Computed values

We ran DFT-r2SCAN on ZnCa₂Ge₃ [No. 194] and found that its bandwidth of hyperbolic dispersion is 0.00 eV, its C*ab is 3, its L* is 77, its a* is -3, its CIE 1976 colour parameter b* is 1 and its smallest principal value of ħω_p is 0.99 eV.
When the (0001) surface of hcp Ni [P63/mmc] (6.1 Å film) is calculated with DFT-PBE, the calculated band-gap energy is 0.00 eV. Measurements on bulk Ni (Fm-3m) find a band gap of 0 eV (a metal, no gap).
When Hg₂P₃Cl [No. 15] is calculated with DD-r2SCANH with spin-orbit coupling, the calculated band-gap energy is 1.81 eV.
When ZnBeS₂ [No. 115] is calculated with DFT-PBE, the directional harmonic mean hole mass ⟨1/mh*⟩⁻¹ is 0.450 m0, the Hill shear modulus is 45.71 GPa, the Hill-averaged Young's modulus is 111.3 GPa, the elastic tensor component C11 is 128.2 GPa and the elastic tensor component C12 is 8.76 GPa.
We ran DFT-PBE on Hg₃CuTe₄ [No. 121] and found that its calculated density is 7.31 g/cm³, its formation energy with respect to competing phases is 22 meV/atom, its cohesive energy is 1.84 eV per atom and its DOS(EF) is 0.41 per eV per atom.
We ran DFT-PBEsol on AuCu3-type In₃Y [No. 221] (+1% biaxial strain in the (001) plane) and found that its calculated density is 7.460 g/cm³, its mean nearest-neighbour distance is 3.234 angstrom, its shortest Y–neighbor distance in the first coordination shell is 3.234 angstrom, its d_max from Y to its first coordination shell is 3.261 angstrom and its relative change in the (001) interplanar spacing is -0.627 %.
We ran DFT-PBEsol on PtRhRu₂ [No. 139] and found that its average volume per atom is 13.8 Å³ per atom.
When FeLaSi [No. 129] is calculated with DFT-r2SCAN, the ΔHf is -0.48 eV per atom.
We ran DFT-r2SCAN on GaAuNa [No. 189] and found that its average volume per atom is 19.6 Å³ per atom.
When ordered Zn₀.₅Hg₀.₅I₂ [No. 115] is calculated with DFT (LDA), the electron effective mass m* is 0.20 m0.
We ran a learned potential, quasi-harmonic to first order, on a structure that the potential relaxed and DFT didn't on MgIrGe [Pnma] and found that its MLIP-predicted CLTE at T = 300 K, averaged over the three axes is 10.9 10⁻⁶/K, its MLIP-predicted mode-averaged Gruneisen parameter at T = 300 K is 1.86, its MLIP-predicted isochoric thermal pressure coefficient at 300 K is 4.43 MPa/K, its a-axis CTE at 300 K (MLIP) is 18.4 10⁻⁶/K, its αb (300 K, MLIP) is 12.7 10⁻⁶/K and its linear thermal expansion coefficient αc at 300 K calculated with a machine learning interatomic potential is 1.5 10⁻⁶/K.
We ran DFT-PBE on SnRh₂La [No. 63] and found that its ΔHf is -0.61 eV per atom.
When ilmenite-type MgSnO3 [R-3] is calculated with PBEsol, Reuss's bound at 300 K, the PBEsol-calculated K_Reuss at 300 K is 141.6 GPa.
We ran DFT-PBEsol on fluorite-type niobium dihydride [No. 225] (-1.2% uniaxial strain along [001]) and found that its bulk resistivity at room temperature is 11.3 μΩ-cm.
We ran rev-vdW-DF2 on carbon [No. 166] (-1.2% biaxial strain in the (0001) plane) and found that its a-axis lattice constant is 2.435 angstrom, its lattice parameter c is 20.18 angstrom, its calculated density is 2.309 g/cm³, its mean nearest-neighbour distance is 1.406 angstrom, its shortest C–neighbor distance in the first coordination shell is 1.406 angstrom and its d_max from C to its first coordination shell is 1.406 angstrom. In experiments on unstrained C (phase not stated), the density is 3.5 g/cm³ (293 K, higher of two allotrope values).
When a (110) slab of TcW₃ [No. 225] is calculated with DFT-r2SCAN, the specific surface energy is 3.22 J/m².
We ran WC on ordered ZnS₀.₅Te₀.₅ [No. 156] (at 2 GPa) (remark: doubtful: the gap is so narrow that the bands may be inverted) and found that its directional harmonic mean hole mass ⟨1/mh*⟩⁻¹ is 0.228 m0.
When CdPbSe₂ [No. 166] is calculated with DFT-PBEsol (remark: doubtful: the gap is so narrow that the bands may be inverted), the directional harmonic mean hole mass ⟨1/mh*⟩⁻¹ is 0.404 m0.
We ran DFT-HSE06 on ZnCuTeI [No. 24] and found that its net magnetic moment μ is 0.00 μB/atom.
We ran EAM (force field) on AgTi₃ [No. 221] and found that its average volume per atom is 18.0 Å³ per atom. As measured, AgTi3 (P4/mmm) has a volume of 17.31 Å³/atom (diffraction).
When rock-salt lead(II) telluride [No. 225] is calculated with DFT (LDA) (remark: without LO-TO splitting), the top zone-centre optical mode is 47 1/cm. Experiment gives it a highest zone-centre phonon of 31.69 cm⁻¹ (300 K, zone-centre TO phonon).
We ran PBEsol with the coupling to phonons on C15 Pt₂Y and found that its Sommerfeld coefficient is 5.52 mJ/(mol K²).
We ran r2SCAN+U on Mn₃Pb₂O₈ [No. 12] and found that its average volume per atom is 13.3 Å³ per atom.
We ran DFT-r2SCAN on AlCo₂W [No. 123] and found that its density of states within about 0.2 eV of the Fermi energy is 0.358 states/eV per atom, its average Fermi velocity is 4.721 10⁵ m/s, its Hill shear modulus is 154.3 GPa, its Hill-averaged Young's modulus is 384.0 GPa, its elastic tensor component C11 is 487.6 GPa and its elastic tensor component C12 is 118.1 GPa.